Europium
Ionization potential: 5.67 eV

Gadolinium
Ionization potential: 6.15 eV

Terbium
Ionization potential: 5.86 eV

Dysprosium
Ionization potential: 5.94 eV

Holmium
Ionization potential: 6.02 eV

Erbium
Ionization potential: 6.11 eV